## SrPdAuZn [R3m]
DFT (r2SCAN) results
permittivity at 633 nm (ε1): -8.9
permittivity at 633 nm (ε2): 6.1

## Rh2O3(II)-type diindium trioxide
DFT (r2SCAN) results
hole mass (along c): 4.4 m_e
hole mass (along a): 4.4 m_e
hole mass (along b): 5.5 m_e

## LaNiRhSi<sub>2</sub> [P4/nmm]
DFT (r2SCAN) results
remark: metallic, and in good metals electrons carry most of the heat
bulk over shear modulus: 1.66
longitudinal sound speed: 5.94 km/s
transverse sound speed: 3.43 km/s
mean sound speed: 3.81 km/s
Debye temperature: 444 K
minimum lattice thermal conductivity: 1.1 W/(m K)

## Ba<sub>2</sub>MgFe<sub>2</sub>B<sub>2</sub>P<sub>4</sub>O<sub>18</sub> [P1]
r2SCAN+U results
Curie Weiss temperature: -4.0 K

## CaCoOsO<sub>6</sub> [P312]
hybrid DFT (HSE06) results
calculated band gap: 1.45 eV

## V<sub>3</sub>W<sub>2</sub>Mo<sub>3</sub> [Immm]
DFT (r2SCAN) results
states at the Fermi level: 0.47 per eV per atom

## Ca2BiPdO6 [P21/c]
DFT (r2SCAN) results
shear modulus: 60.4 GPa
Young's modulus: 159 GPa
Poisson ratio: 0.32
density: 6.39 g/cm³
hydrostatic bulk modulus: 145 GPa
universal anisotropy index: 0.28

## Sr(IO3)2·H2O [P21/c], gap: HSE06, wavelength: 589, thickness: 500
r2SCAN with independent particles and HSE06's gap, where absorption reaches 1 per μm results
remark: by direct transitions alone, 0.04 eV above the indirect gap
photon energy at which absorption reaches 1 per μm: 5.51 eV

## K3Ce3TiSe8 [R-3m]
r2SCAN+rVV10 results
formation energy: -1.82 eV/atom

## Sr3ScNb2O9 [P-3m1]
DFT (r2SCAN) results
formation energy: -3.29 eV/atom

## glassy InSbTe (atomic ratio In:Sb:Te = 14:10:76)
r2SCAN+rVV10 results
remark: a learned potential made the glass
density: 5.802 g/cm³
Young's modulus: 21.398 GPa
mean coordination: 2.810
mean bond length: 2.875 Å
formation energy: -0.065 eV/atom

## amorphous Si58Al30Zr12 oxide
r2SCAN+rVV10 results
remark: a learned potential made the glass
harmonic heat capacity (500 K): 0.882 J/(g K)
harmonic heat capacity (600 K): 0.935 J/(g K)

## tetragonal hafnium(IV) oxide, +2.4% biaxial strain in the (100) plane, other dimensions held
revTPSS results
calculated band gap: 4.62 eV
experiment: unstrained HfO2 (amorphous): band gap 5.7 eV (electron energy loss spectroscopy)

## Ti<sub>6</sub>PtSn<sub>2</sub> [P-62m]
optB88-vdW results
remark: doubtful: it includes the strain energy of another functional's geometry
formation energy: -0.37 eV/atom

## Zr<sub>2</sub>AgAl [I4/mmm], on the lattice of Zr2ZnAl
AM05 results
density of states within about 0.2 eV of the Fermi level: 0.843 states/eV per atom
mean Fermi velocity: 4.314 10⁵ m/s

## SiO<sub>2</sub>(100) [I-42d]/cubic Lu<sub>2</sub>Ti<sub>2</sub>O<sub>7</sub>(110) interface, fit 2
r2SCAN+rVV10 results
shortest distance across: 1.59 Å

## Sc<sub>2</sub>FeSi<sub>2</sub> [Immm]
DFT (r2SCAN) results
largest spin moment within a sphere: 1.94 μB

## cubic Co<sub>2</sub>FeAl(111)/trigonal MgCl<sub>2</sub>(0001) interface
r2SCAN+rVV10 results
shortest distance across: 2.93 Å
interface dipole: 0.965 eV

## CsKRb2Ag4Te4 [I4mm]
DFT (PBEsol) results
remark: doubtful
hole mass (harmonic mean over directions): 0.332 m_e

## CaNiCoO(PO4)2 [Pm]
r2SCAN+U results
effective density of valence states at 300 K: 2.4e+20 per cm³
distance to the next valence band of its spin: 0.16 eV
distance to the valence top of the other spin: 0.20 eV

## ditin trioxide [P2<sub>1</sub>/c], -2.25% biaxial strain in the (001) plane, other dimensions held
r2SCAN+D3(BJ) results
energy relative to the unstrained cell: 12.74 meV/atom
mean in-plane stress, positive in tension: -6.879 GPa

## KCdPS<sub>4</sub> [P2<sub>1</sub>/m]
r2SCAN+rVV10 shifted to the HSE06 gap results
refractive index at long wavelengths: 2.20
electronic permittivity: 4.82
refractive index at 589 nm: 2.28
birefringence at long wavelengths: 0.106
birefringence at 589 nm: 0.131
Abbe number: 18

## Mg<sub>2</sub>ZnI<sub>6</sub> [C2/m]
HSE06+D3 results
lowest optical phonon at the zone centre (negative if imaginary): 38.36 cm⁻¹

## tetragonal Ba<sub>3</sub>SiO<sub>5</sub>(112)/cubic AlSb(110) interface
r2SCAN+rVV10 results
work of separation: 0.79 J/m²
shortest distance across: 1.75 Å
interface dipole: -2.22 eV

## lithium metatantalate [C2/m]
DFT (r2SCAN) results
formation energy: -2.88 eV/atom
experiment: LiTaO3 (rhombohedral, R3c): formation enthalpy -1416 kJ/mol (powder, 298 K, oxide melt solution calorimetry with thermochemical cycle)

## NaBe<sub>2</sub>Zn<sub>2</sub>P<sub>3</sub> [R-3m], R-3m order with 100% unlike pairs
DFT (PBEsol) results
longitudinal speed of sound in a polycrystal: 5.502 km/s
transverse speed of sound in a polycrystal: 2.960 km/s
elastic Debye temperature: 387.8 K

## FeCoP [P-62m]
DFT (r2SCAN) results
mean Bader basin volume (Fe): 9.4 Å³
mean Bader basin volume (Co): 9.9 Å³
mean Bader basin volume (P): 12.8 Å³

## Mg<sub>4</sub>Pt<sub>15</sub>Al [P4/mmm]
DFT (r2SCAN) results
field gradient Vzz (Al): -0.24 ×10²¹ V/m²
field gradient's asymmetry (Al): 0.00
quadrupole coupling size (Al): 0.848 MHz
highest NQR line (Al): 0.254 MHz

## Mg<sub>3</sub>Ag<sub>4</sub>Al [R-3m]
DFT (r2SCAN) results
bulk modulus: 80 GPa

## Ba<sub>3</sub>PaO<sub>6</sub> [R-3]
DFT (r2SCAN) results
net spin moment (with spin-orbit coupling): 0.85 μB per formula unit

## CsBF4 [Pnma]
DFT (r2SCAN) results
mean Bader basin volume (Cs): 35.5 Å³
mean Bader basin volume (B): 1.0 Å³
mean Bader basin volume (F): 16.6 Å³

## Sr2CoWO6 [P21/c], at 300 K
r2SCAN+U results
median free path (heat carriers): 22 nm
median speed (heat carriers): 2.7 km/s
median lifetime (heat carriers): 8.0 ps